First-principles data

TiW intermetallic (Imma); SOGGA; density of states within about 0.2 eV of the Fermi level: 1.141 states/eV per atom; mean Fermi velocity: 3.568 10⁵ m/s
V₂NpPoO₈ (Imm2); r2SCAN (remark: One compound that might be among its lowest competing phases, V2Po4O9 (structure by analogy, space group Pnma, with 120 atoms in its primitive cell), went uncalculated, so the energy above the hull may be too low); energy above hull: 74 meV/atom
PdNa₄P₂S₈ (P-1); r2SCAN shifted to the HSE06 gap; onset of direct absorption at 1 per μm: 2.98 eV; calculated onset above band gap: 0.24 eV; onset of direct absorption at 10 per μm: 3.75 eV; direct absorption at 589 nm: 0.00 per μm; efficiency of an ideal solar cell 0.5 μm thick by direct absorption: 4.6 %
manganese tantalum oxide (Mn₆TaO₁₂) (R-3); r2SCAN+U; formation energy: -2.14 eV per atom
iron boride (Fe₃B₂) (P4/mbm); r2SCAN; vibrational free energy (50 K): 68 meV/atom; vibrational free energy (100 K): 67 meV/atom; vibrational free energy (200 K): 60 meV/atom; vibrational free energy (298 K): 47 meV/atom; vibrational free energy (600 K): -32 meV/atom; vibrational free energy (1000 K): -191 meV/atom
BaCaLa₂Rh intermetallic (P4/mmm); r2SCAN; volume: 38.6 Å³ per atom
scandium iron boride (ScFe₂B₂) (I4/mmm); r2SCAN; mean Bader basin volume (Sc): 9.3 Å³; mean Bader basin volume (Fe): 10.9 Å³; mean Bader basin volume (B): 10.4 Å³
Cu2AuGe4 (C2/m); r2SCAN; reflectance (450 nm): 74 %; reflectance (550 nm): 75 %; reflectance (633 nm): 74 %; reflectance (650 nm): 74 %
ZrPtAl intermetallic (P-62m); r2SCAN (remark: metallic, and in good metals electrons carry most of the heat); electronic thermal conductivity by Wiedemann Franz at 300 K: 12 W/(m K); bulk over shear modulus: 3.06; longitudinal sound speed: 4.93 km/s; transverse sound speed: 2.35 km/s; mean sound speed: 2.65 km/s; Debye temperature: 302 K; minimum lattice thermal conductivity: 0.79 W/(m K)
scandium germanide (Sc₁₃Ge₁₆) (Cmcm); r2SCAN; volume: 19.0 Å³ per atom
V₆GaAl intermetallic (Amm2); r2SCAN; states at the Fermi level: 0.48 per eV per atom
silicon tetrafluoride (I-43m), at 4 GPa; r2SCAN+D3(BJ); lowest optical phonon at the zone centre (negative if imaginary): 191.0 cm⁻¹
SnSc₄SbTe₂ (P2/m); r2SCAN+rVV10; states at the Fermi level: 0.30 per eV per atom
TiCuSn intermetallic (P6₃mc); PBEsol+DMFT at 600 K with a fixed double counting, paramagnetic; paramagnet's gap by DMFT: 0.0 eV; mass enhancement by DMFT: 1.28; electronic heat capacity coefficient γ by DMFT, per formula unit: 5.8 mJ/(mol K²); largest instantaneous local moment along one axis by DMFT: 1.72 μB; paramagnet's largest lasting local moment along one axis by DMFT: 0.27 μB
delafossite CuFeO2 (R-3m); r2SCAN+U+rVV10; largest atomic moment: 4.00 μB; magnetisation: 0.00 T; lead of parallel spins over the best other order: -11 meV per magnetic atom [expt.: ordered moment = 4.4 μB (for Fe, by neutron diffraction), saturation moment per atom = 1.25 μB (delafossite, rhombohedral, powder, in a saturating field, 8 K, pulsed-field magnetization)]
thallium gold sulfide (TlAuS) (Pmma); HSE06; calculated band gap: 0.23 eV
cesium potassium palladium fluoride (CsK₂PdF₅) (P4/mbm), n-type conduction; HSE06 with spin–orbit coupling (remark: The electrons are so heavy that they may hop rather than move in bands, which the calculation assumes); Seebeck coefficient at 600 K (doping 1e+18 per cm³): -810 μV/K; Seebeck coefficient at 600 K (doping 1e+19 per cm³): -611 μV/K; Seebeck coefficient at 600 K (doping 1e+20 per cm³): -412 μV/K; Seebeck coefficient at 600 K (doping 1e+21 per cm³): -207 μV/K
neodymium copper scandium sulfide (Nd₂CuScS₅) (Cmc2₁); r2SCAN; mean electron effective mass: 1.50 electron masses
thallium selenoiodide (P4/mnc); r2SCAN+rVV10; band centre from the valence band top (filled shells, I 5p): -2.03 eV
tantalum oxynitride (I4₁md), n-type conduction; r2SCAN with spin–orbit coupling; Seebeck coefficient at 300 K (doping 1e+18 per cm³): -427 μV/K; Seebeck coefficient at 300 K (doping 1e+19 per cm³): -233 μV/K; Seebeck coefficient at 300 K (doping 1e+20 per cm³): -79 μV/K
YTa₂Fe₃ intermetallic (P4/mmm); r2SCAN; magnetisation: 0.13 T; spin polarisation at Fermi level: 11 %
strontium bismuth oxide (SrBi₂O₄) (C2/m); r2SCAN; formation energy: -1.85 eV per atom
C6H5NO4S (P21/c); HSE06; calculated least direct gap: 3.33 eV; calculated band gap with spin-orbit coupling: 3.33 eV
olivine CoMgSiO₄; r2SCAN+U; rms displacement along one axis at 298 K (Mg): 0.073 Å; rms displacement along one axis at 298 K (Co): 0.071 Å; rms displacement along one axis at 298 K (Si): 0.060 Å; rms displacement along one axis at 298 K (O): 0.074 Å
delafossite CuLaO₂; LDA; highest phonon at Γ with LO-TO splitting: 723 cm⁻¹
KSrNb2O6 (Cmmm), N substituting for O (site 1 of 2), 1 in 18; r2SCAN; lattice constant a: 8.036 Å; lattice constant b: 8.031 Å; lattice constant c: 4.024 Å; mean distance from the doped site to its 2 nearest neighbours: 1.935 Å; change in volume per atom: 0.271 %
strontium calcium bismuth fluoride (SrCaBiF₂) (I4mm); r2SCAN; plasma frequency: 4.61 eV; rms Fermi velocity: 11.7 ×10⁵ m/s; resistivity times mean free path: 27.1 ×10⁻¹⁶ Ω m²; lowest plasma frequency: 0.12 eV; highest plasma frequency: 5.64 eV; resistivity times mean free path along best axis: 18.1 ×10⁻¹⁶ Ω m²
La₁₂In₃Bi intermetallic (P4/mmm); r2SCAN; volume: 32.8 Å³ per atom
CuCs₂ICl₆ (I4/mmm); r2SCAN+rVV10; volume: 30.9 Å³ per atom
LaHfNi₂ intermetallic (P4/mmm); r2SCAN; interband ε2 (0.5 eV): 43; interband ε2 (0.75 eV): 36; interband ε2 (1 eV): 27; interband ε2 (1.25 eV): 27; interband ε2 (1.5 eV): 21; interband ε2 (2 eV): 17
LiAg5F8 (C2); r2SCAN; nearest neighbours (Li–F): 1.90 Å; nearest neighbours (Ag–F): 2.12 Å
yttrium cobalt platinum germanide (Y₂CoPt₃Ge₄) (P-4m2); r2SCAN; net magnetic moment: 0.00 μB per atom